At the r2SCAN with independent particles and HSE06's gap, at long wavelengths level, wolframite-type MgWO4 (P2/c) (gap: HSE06, wavelength: 589, thickness: 500) shows an independent-particle refractive index in the long-wavelength limit of 2.092 and a long-wavelength birefringence in the independent-particle approximation of 0.101. In the lab, it shows a refractive index of 2.0478 (at 633 nm, middle principal value, prism coupler).